Yttrium (Y)'s first electron affinity is 0.31 eV. The element zirconium (Zr) has a first electron affinity of 0.43 eV. The first electron affinity of niobium (Nb) is 0.92 eV. What is the first electron affinity of molybdenum (Mo)? It is 0.75 eV. The first electron affinity of ruthenium (Ru) is 1.05 eV. In the gas phase, rhodium (Rh) has a first electron affinity of 1.14 eV as a free atom.